Computed values

Within r²SCAN, Ga2AuMgLa in Imm2 is found to have a volume of 21 Å³/atom.
rock-salt calcium telluride in Fm-3m was studied in PET-MAD-S 1.6 (machine-learned potential), where its volume equals 33 Å³/atom. In experiments on it, the volume is 31.93 Å³/atom (diffraction).
Within PET-OMat-S (machine-learned potential), Al12MoNb2 in Cm (uniaxial strain ∥ [010]: -1%) is found to have a volume of 17 Å³/atom.
IrNiMg2 in Fm-3m was studied in revTPSS, where its volume equals 14 Å³/atom.
Within r²SCAN, BaMg3Pd in Pm-3m is found to have a volume of 28 Å³/atom.
Within PET-OMat-S (machine-learned potential), Al3Mo in P4/mmm is found to have a volume of 16 Å³/atom. As measured, Al3Mo (Cm) has a volume of 15.11 Å³/atom (diffraction).
ZnNa4Sb2 in R-3m was studied in HSE06, where its volume equals 33 Å³/atom.
Within r²SCAN, InMg3Sr in Pnma is found to have a volume of 29 Å³/atom.
Ag2MnGeS4 in I-4 was studied in r²SCAN, where its volume equals 22 Å³/atom.
Within r2SCAN+rVV10, TaSe2 in Fmm2 is found to have a volume of 23 Å³/atom. When TaSe2 (P63/mmc) is measured, the volume is 21.75 Å³/atom (diffraction).
Within r²SCAN, Ir2HoSi2 in P4/nmm is found to have a volume of 16 Å³/atom.
Zn13Cu in C2/m was studied in r²SCAN, where its volume equals 14 Å³/atom.